First-principles data

crystal; symmetry; system; method; remark; result; observed
amorphous Ge29S71; -; -; r2SCAN+rVV10; a learned potential made the glass; "vibrational contribution to the entropy at 300 K 3.68 k_B per atom; ZPVE 43.4 meV atom⁻¹"; -
NbInO2; #166; on the lattice of VInO2; PBEsol+DMFT; -; electronic specific heat coefficient 6.036 mJ/(mol K²); -
LaPd2Ag3; P6/mmm; -; r²SCAN; -; "ΔE_hull 14 meV atom⁻¹; cohesive energy per atom 3.88 eV per atom; DOS at the Fermi level 0.29 per eV per atom; γ_bare 4.08 mJ/(mol K²); crystallographic density D_x 9.41 g cm⁻³"; -
Ag3HfBr8; #21; -; r2SCAN+rVV10; -; "ΔE_hull 29 meV atom⁻¹; cohesive energy per atom 3.19 eV per atom; DOS at the Fermi level 0.41 per eV per atom; γ_bare 11.5 mJ/(mol K²); crystallographic density D_x 5.57 g cm⁻³; ΔH_f (incl. SOC) -0.853 eV per atom"; -
L12 Cu3Au; #221; -; r²SCAN; -; "C_V at 50 K 34.4 J/(mol K); C_V at 100 K 70.4 J/(mol K); C_V at 200 K 90.8 J/(mol K); C_V at 298 K 95.6 J/(mol K); C_V at 600 K 98.8 J/(mol K); C_V at 1000 K 99.2 J/(mol K)"; heat capacity = 24.5 J/(mol K) for Cu0.75Au0.25 (298.15 K, isothermal calorimetry)
Si0.38B0.12C0.5:H glass (8 at.% H, 2.698 g/cm3); -; -; r2SCAN+rVV10; a learned potential made the glass; "vibrational contribution to the entropy at 300 K 1.052 k_B per atom; ZPVE 123 meV atom⁻¹"; -
Ga2GeTe; #122; -; r2SCAN+rVV10; -; "S_vib at 50 K 21.2 J/(mol K); S_vib at 100 K 56.8 J/(mol K); S_vib at 200 K 111.6 J/(mol K); S_vib at 298 K 148.4 J/(mol K); S_vib at 600 K 216.0 J/(mol K); S_vib at 1000 K 266.4 J/(mol K)"; -
tetragonal zircon BVO (BiVO4); #141; element: Bi; r2SCAN, harmonic; -; "ratio of the frequencies just above and just below the lowest phonon gap in r2SCAN (1 for a gapless spectrum) 1.61; zero-point energy (r2SCAN) 63.5 meV atom⁻¹; r²SCAN-calculated S_vib at 298 K 147.6 J/(mol K); Bi phonon band center from r2SCAN 83 cm⁻¹; Bi-sublattice mean force constant at the r2SCAN level 132 N/m; RMS displacement of Bi along one axis at 0 K (r2SCAN) 0.0352 Å"; -
CaHfSi2O7; #5; -; r²SCAN; -; "C_V at 50 K 25 J/(mol K); C_V at 100 K 72 J/(mol K); C_V at 200 K 142 J/(mol K); C_V at 298 K 185 J/(mol K); C_V at 600 K 241 J/(mol K); C_V at 1000 K 261 J/(mol K)"; -
TiTaNb; #107; -; PBEsol+DMFT; -; electronic specific heat coefficient 16.155 mJ/(mol K²); -
Fe3Co3Ga2; #47; -; r²SCAN; -; "ΔE_hull 61 meV atom⁻¹; cohesive energy per atom 4.39 eV per atom; DOS at the Fermi level 0.36 per eV per atom; γ_bare 6.72 mJ/(mol K²); crystallographic density D_x 8.55 g cm⁻³"; -
amorphous Fe65Nb20B15; -; -; r²SCAN; a learned potential made the glass; "vibrational contribution to the entropy at 300 K 3.26 k_B per atom; ZPVE 44.0 meV atom⁻¹"; -